First-principles data

formula & space group & case & experiment & method & remark & result \\
\hline
spinel CoCr2O4 & Fd-3m & - & - & PBEsol+U & on the crystal relaxed again in that, with a U of 3.32 eV on Co and 2.8 eV on Cr & static dielectric constant ε_0 11.2 \\
triclinic YPSe3S & P-1, triclinic & Y_i defect & - & r2SCAN+rVV10 with HSE06 band edges & further charges may be stable & number of unpaired electrons in the +3 charge state 0.00; number of unpaired electrons in the +1 charge state 0.00; number of unpaired electrons in the 0 charge state 1 \\
monoclinic PtGeSeS2 & C2/m, monoclinic & evaluated at temperature T = 600 K & - & r2SCAN+rVV10 & - & intragrain lattice thermal conductivity along a for a grain size of 100 nm 0.65 W/m·K; lattice thermal conductivity κ_L of an individual 100 nm crystallite along the b axis 14 W/m·K; κ_L along c in a single 100 nm grain 0.56 W/m·K \\
calcite-type zinc carbonate & - & Cl_O defect, Δμ at the growth limit of lowest defect ΔH_f & - & r2SCAN with HSE06 band edges & - & energy of defect formation with the Fermi level at the gap centre 3.28 eV \\
Rb2Pd3Se4 & Fddd & As on Se's site, in the growth that favours it most & - & r2SCAN+rVV10 with HSE06 band edges & - & energy of defect formation with the Fermi level at the gap centre 0.90 eV \\
orthorhombic HgVS2 & Pmc21, orthorhombic & ferromagnetic order & - & optB86b-vdW & - & net spin moment 0.14 μ_B/atom \\
trigonal HfTi2SnS8 & P3m1, trigonal & under 1 GPa pressure & - & rVV10 & doubtful: the gap is so narrow that the bands may be inverted & harmonic mean of the directional hole effective masses 0.771 m_e \\
monoclinic GdBiO3 & Cm, monoclinic & - & - & DFT (r2SCAN) & - & calculated energy gap of the non-polar reference 1.58 eV \\
Co3MnN4 & I-42m & - & - & r2SCAN + spin-orbit coupling & - & m_orb(Mn) for M ∥ c -0.009 Bohr magnetons; orbital magnetic moment of manganese with spins along the a axis -0.003 Bohr magnetons \\
trigonal Rb2W3O9(TeO3) & P31c, trigonal & evaluated at temperature T = 600 K & - & DFT (r2SCAN) & - & median speed of the phonons responsible for heat conduction along the easiest heat-flow direction 1.4 km s⁻¹; median τ_ph (heat carriers, highest-κ direction) 1.1 ps \\
monoclinic Zr2TiPd4As4 & Pm, monoclinic & - & - & DFT (r2SCAN) & - & number of 4d electrons per zirconium atom in filled states 3.0; DOS-weighted average of E − E_F over occupied Zr 4d states -2.92 eV; number of 3d electrons per titanium atom in filled states 2.9; DOS-weighted average of E − E_F over occupied Ti 3d states -2.18 eV; number of 4d electrons per palladium atom in filled states 9.2; DOS-weighted average of E − E_F over occupied Pd 4d states -3.71 eV \\
hexagonal Zr4RuAlC2 & P-6m2, hexagonal & - & - & DFT (r2SCAN) & - & density of states within about 0.2 eV of the Fermi energy 0.607 states/eV per atom \\
tetragonal CsSbCl4F2 & P42/m, tetragonal & - & - & r2SCAN + spin-orbit coupling & - & valence-band spin splitting 0.00 meV; valence-band spin-splitting strength α_v 0.00 eV Å; conduction band spin-splitting energy 0.00 meV; conduction-band spin-splitting coefficient α 0.00 eV Å \\
monoclinic AcCoPaO5 & C2/c, monoclinic & - & - & r2SCAN+U & - & E above hull 124 meV per atom; D_calc 7.74 g/cc; SOC-corrected formation energy -3.228 eV/atom \\
Y3Cu3Ga & C2/m & - & - & DFT (r2SCAN) & - & density of states at the Fermi level 0.74 per eV per atom \\
orthorhombic zirconium pentatelluride & Cmcm, orthorhombic & evaluated at temperature T = 300 K & thermal conductivity = 2.2 W/(m K) (polycrystal, 295 K, PPMS) & r2SCAN+rVV10 & - & lattice thermal conductivity κ_L in the a direction 3.8 W/m·K; κ_ph ∥ b 0.70 W/m·K; lattice thermal conductivity along [001] 1.9 W/m·K \\